Calculated properties

## ordered Cs0.5Rb0.5BaP (space group P-4m2)
DD-RSH-CAM results
calculated smallest direct gap: 1.819 eV

## Ba2AuAs (space group Fm-3m), on the lattice of Ba2AuSb
HISS+SOC results
calculated smallest direct gap: 1.344 eV

## ordered LiNbSe1.5S0.5 (space group P3m1), -1.5% uniaxial strain along [11-20]
optB88-vdW results
calculated smallest direct gap: 1.235 eV

## ScGaAlN3 (space group I4mm), at 10 GPa
DD-PBE0 results
calculated smallest direct gap: 1.449 eV

## LaBrI2 (space group Cmcm), +3% biaxial strain in the (010) plane, other dimensions held
r2SCAN+D4 results
calculated smallest direct gap: 2.961 eV

## magnesium boron nitride (Mg3BN3) (space group P4/mmm), -0.8% biaxial strain in the (001) plane
HSE06 hybrid DFT results
calculated smallest direct gap: 1.665 eV

## LaZrNO2 (space group I212121)
HSE06@PBE results
calculated smallest direct gap: 3.914 eV
measured: LaZrNO2 (Pnma): band gap = 2.8 eV

## SrHe2TiF6 (space group Fm-3m)
HSE06 hybrid DFT results
calculated smallest direct gap: 7.222 eV

## Cd4HgS4Se (space group Cm), (010) surface, 8.3 Å film
HSE06 hybrid DFT results
calculated smallest direct gap: 2.284 eV

## SrCaNCl(11-20) surface (space group R3m), 3.7 Å film
HISS results
calculated smallest direct gap: 1.937 eV

## rock salt cadmium oxide, -2.25% biaxial strain in the (110) plane
r2SCAN meta-GGA results
remark: doubtful: the gap is so narrow that the bands may be crossed or inverted
calculated smallest direct gap: 1.413 eV
measured: CdO (Fm-3m): smallest direct gap = 2.26 eV (polycrystal, optical, degenerate n-type, annealed at 900 C, Burstein shifted, photocurrent spectroscopy)

## Be2Zn3Se2Te3 (space group R3m)
HSE06 hybrid DFT results
calculated smallest direct gap: 2.100 eV

## BiTlF6 (space group R-3), +2.4% biaxial strain in the (10-10) plane, other dimensions held
r2SCAN meta-GGA results
calculated smallest direct gap: 3.496 eV

## Al2AsSb (space group Pmn21), at 1.5 GPa
DSH results
calculated smallest direct gap: 1.410 eV

## delafossite InAgO2 (space group R-3m)
DFT (PBEsol) results
calculated smallest direct gap: 1.000 eV
measured: smallest direct gap = 3.0 eV (3-layer polytype, powder, diffuse reflectance)

## CsNaNb2O6 (space group Pm)
HSE06 hybrid DFT results
calculated smallest direct gap: 4.103 eV

## ordered In0.5Ga0.5P (space group P3m1)
WC results
calculated smallest direct gap: 0.568 eV
measured: In0.5Ga0.5P (alloy, F-43m): band gap = 1.9 eV (295 K)

## C4O6 (space group P21/c)
PBEsol0 results
calculated smallest direct gap: 5.611 eV

## ruthenium tetroxide (RuO4) (space group I-42m), at 6 GPa
rVV10 results
calculated smallest direct gap: 1.959 eV

## NaAgN2O4(100) surface (space group Fdd2), 5.8 Å film
HSE06 hybrid DFT results
remark: doubtful: the cells may differ in a second way, such as a distortion that only some of them made, so their differences needn't come from the stated change
calculated smallest direct gap: 3.972 eV

## Cs2PbBrI3 (space group Immm), +0.8% biaxial strain in the (001) plane
DFT (PBEsol) results
calculated smallest direct gap: 1.806 eV

## Ca2TeSe2 (space group I4/mmm), on the lattice of Ba2TeSe2
PBE0 results
calculated smallest direct gap: 2.204 eV
median energy of the optical transitions: 5.047 eV

## lanthanum vanadate (LaVO4) (space group I41/a), (001) slab, 11.9 Å film
WC results
calculated smallest direct gap: 3.020 eV

## tialite (aluminum titanate), -1% uniaxial strain along [001]
HSE06 hybrid DFT results
calculated smallest direct gap: 4.949 eV